DFT results

At the PET-OMat-S (machine-learned potential) level, cadmium cyanamide (#119) shows a cell volume per atom of 17.4 Å3/atom. Experiment gives CdCN2 (R-3m) a volume of 13.10 Å³/atom (diffraction).

According to DFT (r2SCAN), ZnNb$_3$Ti$_6$ (#11) has a Ti 3d electron count per atom (filled states) of 2.9, a Ti 3d-band center vs. E$_F$ (occupied states) of -1.22 eV, a Nb 4d electron count per atom (filled states) of 4.5, a Nb 4d-band center vs. E$_F$ (occupied states) of -1.54 eV, a Zn 3d electron count per atom (filled states) of 9.9 and a Zn 3d-band center vs. E$_F$ (occupied states) of -7.09 eV.